Crystal; Symmetry; System; experiment; Method; Remark; Result
CrO5SiZn; P-1; -; -; r²SCAN+U; -; electron effective mass 1.90 m_e
α-tantalum hemicarbide; P-3m1; -; volume = 13.77 Å³/atom (293 K, diffraction); r2SCAN; -; volume 13.8 Å^3/atom
beta-gallium(II) sulfide; -; r2SCAN+rVV10 optimized structure; band gap = 2.5 eV; HSE06 with spin-orbit coupling; -; calculated band gap 2.33 eV
FePd3; P6_3/mmc; -; -; r2SCAN; -; "bandwidth of hyperbolic dispersion 0.00 eV; average interband contribution to Im(ε) in the 800–2500 nm range 40"
AgBi3O10P2; P1; v_Ag; -; r²SCAN with HSE06 band edges; further charges may be stable; "(0/−) CTL above the VBM 1.16 eV; (0/−) CTL below the CBM 2.56 eV"
SrPtTeO6; P312; -; -; r2SCAN; -; formation enthalpy -1.57 eV atom⁻¹
BaCaHgP2; P1; P1 configuration, 57% heteroatomic pairs; -; r2SCAN; -; energy per atom referenced to the Cmc21 atomic arrangement 52.15 meV per atom
Sr3Ni2Zn4; C2/m; -; -; r2SCAN; -; "EFG tensor eigenvalue Vzz for Ni 1.42 ×10²¹ V/m²; EFG asymmetry parameter η at the Ni site 0.72; magnitude of CQ(Ni) 5.57 MHz; frequency of the uppermost Ni NQR line 3.01 MHz"
GeRuSc; Pnma; -; -; r2SCAN; -; average interband contribution to Im(ε) in the 800–2500 nm range 25
AgCuHfMgTe4; I-4; -; -; PET-MAD-S 1.6 (machine-learned potential); -; formation enthalpy -0.54 eV atom⁻¹
Co4Ga8Sc; I4/mmm; -; -; r2SCAN; -; Fermi-level density of states 0.59 per eV per atom
Au (111)/CsPbF3 (100) stack; -; -; -; r²SCAN+rVV10 with HSE06 band edges; this method failed a lab check: a barrier's change between two metals on one substrate; "Schottky barrier Φn 2.59 eV; Schottky barrier Φp 0.171 eV"
CoHSiZr; P4/nmm; -; -; r2SCAN; -; "shortest Zr–H distance 2.14 Å; shortest Co–Si distance 2.24 Å"
CaGeO8P2; C2/m; -; -; HSE06; -; calculated band gap 6.26 eV
K4RhIr3S8; R-3m; -; -; HSE06; -; calculated Eg^SOC 1.94 eV
Rh3V(0001) slab; P6_3/mmc; t_film = 10.7 Å; -; HSE06; -; WF 5.04 eV
Sn4S7Te; Pm; In substituting for Sn (site 2 of 4), 12.5% In; -; HSE06+D3(BJ); doubtful: the average over energy may be far from the value at the Fermi level itself, and can even change the other way; density of states within about 0.4 eV of the Fermi energy 0.215 states/eV per atom
Tl3PO4; P63; -; -; r2SCAN; -; "modulus of rigidity 11.0 GPa; elastic modulus (E) 26.1 GPa; Poisson ratio 0.19; calculated density 7.34 g/cm3; K 12.6 GPa; elastic anisotropy index Aᵁ 1.0"
As4Ba4Si; P4_2/nmc; -; -; r²SCAN+rVV10; -; energy separation between the two highest valence bands 0.00 eV
AlBe3CuO5; P6_3mc; -; -; PBEsol; -; "calculated density 4.10 g/cm3; decomposition energy (negative if stable) 5 meV per atom"
monolayer MoTe2 on Cu(111); -; -; -; r²SCAN+rVV10; -; "unrelaxed separation energy per unit area 1.06 J/m²; interface distance d 2.53 Å; work function Φ of the contact 4.77 eV; change in vacuum level upon adsorption of the 2D material -0.542 eV"
H3PtSr; C2/c; -; -; HSE06; -; "calculated minimum direct band gap 2.38 eV; calculated Eg^SOC 2.07 eV; calculated lowest direct bandgap including spin-orbit interaction 2.23 eV"
Al3Sn2Y3; Cmcm; -; -; r2SCAN; -; "real part of the dielectric function at 633 nm 2.7; imaginary dielectric function ε2(633 nm) 20"
NbScSn; P4/nmm; -; -; OFR2; -; formation enthalpy -0.47 eV atom⁻¹